Computed values

1. Zr3HfSe2Te6 in P2/m, +1.2% biaxial strain in the (010) plane: rev-vdW-DF2 volume per atom 29.4 Å³ per atom
2. TiNbNi8Ga2 in P-1: r2SCAN meta-GGA volume per atom 11.9 Å³ per atom
3. Hf7ZrO16 in P1: r2SCAN meta-GGA volume per atom 11.2 Å³ per atom
4. monoclinic YFe11Si in C2/m, no. 12: r2SCAN meta-GGA volume per atom 13.1 Å³ per atom
5. hexagonal Ni2AsTe in P-6m2, no. 187: r2SCAN meta-GGA volume per atom 16.2 Å³ per atom
6. monoclinic PdCl3F in Cm, no. 8: r2SCAN+SOC volume per atom 20.3 Å³ per atom
7. monoclinic Li3Ni2TiO6 in C2/m, no. 12: r2SCAN+U volume per atom 8.8 Å³ per atom
8. tetragonal ordered CdTe0.75S0.25 in I-42m, no. 121: r2SCAN+rVV10 volume per atom 31.9 Å³ per atom
9. monoclinic LiCu2MnCl6 in C2/c, no. 15: r2SCAN+U volume per atom 21.1 Å³ per atom
10. cubic PbSe (lead selenide) in Pm-3m, no. 221: WC volume per atom 25.4 Å³ per atom; vs measured: PbSe (Fm-3m): volume 28.67 Å³/atom (298 K, diffraction)
11. Ca2MnScO6 in P21/c: r2SCAN+U volume per atom 11.4 Å³ per atom
12. tetragonal Ga3Ge2 in I4/mmm, no. 139: r2SCAN meta-GGA volume per atom 20.6 Å³ per atom
13. orthorhombic LaBiSe3 in Pnma, no. 62: r2SCAN+rVV10 volume per atom 27.3 Å³ per atom
14. 4H-germanium, started as P63/mmc: Tersoff (force field) volume per atom 22.6 Å³ per atom; vs measured: Ge (Fd-3m): volume 22.63 Å³/atom (298 K, diffraction)
15. RhAl3 in C2/c: DFT (PBEsol) volume per atom 14.6 Å³ per atom
16. rhombohedral CH6BF4N3 in R3m, no. 160, at 2 GPa: rVV10 volume per atom 8.2 Å³ per atom; vs measured: CH6BF4N3 (R3m) at ambient pressure: volume 9.73 Å³/atom (diffraction)
17. Li2WO4 in R-3: DFT (PBE) volume per atom 14.1 Å³ per atom; vs measured: volume 13.61 Å³/atom (diffraction)